Task: estimate the r2SCAN+rVV10 result for ScZr₂N₂ (space group #166).
Answer: volume 14.2 Å³ per atom

Q: What does HSE06 give for 27R-SiC (uniaxial [1-100] strain of +3%)?
A: The lowest optical phonon at the zone centre (negative if imaginary) is 101.4 cm⁻¹.

Task: estimate the r2SCAN result for ferroelectric RbH2PO4 (space group Fdd2) (at 300 K).
Answer: lattice thermal conductivity within one 100 nm grain (a) 1.7 W/(m K), lattice thermal conductivity within one 100 nm grain (b) 1.5 W/(m K) and lattice thermal conductivity within one 100 nm grain (c) 1.3 W/(m K)

Q: What does r2SCAN give for NiIrZn (space group C2/m)?
A: The states at Fermi level with spin-orbit coupling is 0.55 per eV per atom and the cohesive energy with spin-orbit coupling is 4.30 eV/atom.

Q: What does r2SCAN + SOC give for CoNiSi (space group Pnma)?
A: The orbital moments (spins along a, Co) is 0.044 μB.

Q: What does r2SCAN+rVV10 with HSE06 band edges give for a LiCl (100)/PtS (101) heterostructure?
A: The valence offset (film less substrate) is -2.83 eV and the conduction offset (film less substrate) is 3.50 eV.

Measurements on BeSe (F-43m) find a highest zone-centre phonon of 501 cm⁻¹ (film, Raman scattering).
Task: estimate the r2SCAN result for wurtzite BeSe (space group #186) (remark: without LO-TO splitting).
Answer: highest zone-center phonon 561 cm⁻¹

Q: What does r2SCAN give for La2Pt4SnSb3 (space group P-4m2)?
A: The nearest neighbours (Pt–Sb) is 2.60 Å, the nearest neighbours (Pt–Sn) is 2.68 Å and the nearest neighbours (La–Pt) is 3.42 Å.

Task: estimate the mBEEF result for Ti₂CuAl₄ (space group #166).
Answer: density of states within about 0.2 eV of the Fermi level 0.627 states/eV per atom

Task: estimate the HSE06 result for K₂GaAlSe₄ (space group #15).
Answer: theoretical least direct gap 3.10 eV

Task: estimate the r2SCAN with HSE06 band edges result for O on P's site in alpha-ZnP2 (space group P43212) (site 8b at 0.01 0.02 0.37, in the growth that favours it most).
Answer: formation energy with Fermi level at valence band top (charge +1) 1.45 eV, formation energy with Fermi level at valence band top (charge 0) 2.44 eV and formation energy with Fermi level at valence band top (charge -1) 3.76 eV

Q: What does PET-MAD-S 1.6 (machine-learned potential) give for LaSr₃Pd (space group #107)?
A: The bulk modulus is 19 GPa.

Task: estimate the r2SCAN+rVV10 result for 1L-MoSi₂N₄ in contact with Mo (111).
Answer: unrelaxed work of separation 0.516 J/m², spacing 2.671 Å, work function of the contact 4.097 eV and change of vacuum level on adding the sheet -0.640 eV

Q: What does r2SCAN+rVV10 give for WMoTe₃Se (space group #187)?
A: The hole mass (in the ab plane) is 0.53 m_e and the hole mass (along c) is 13 m_e.

Measurements on MnSn2 (I4/mcm) find a volume of 19.94 Å³/atom (157 K, diffraction).
Q: What does LDA give for MnSn₂ (space group #123) (remark: not the ground state)?
A: The volume is 20.9 Å³ per atom.

Task: estimate the r2SCAN+rVV10 shifted to the HSE06 gap result for AgIrCl₆ (space group #5).
Answer: refractive index at 589 nm (at 3° from a) 1.61, refractive index at 589 nm (along b) 2.15 and refractive index at 589 nm (nearly perpendicular to the ab plane) 2.13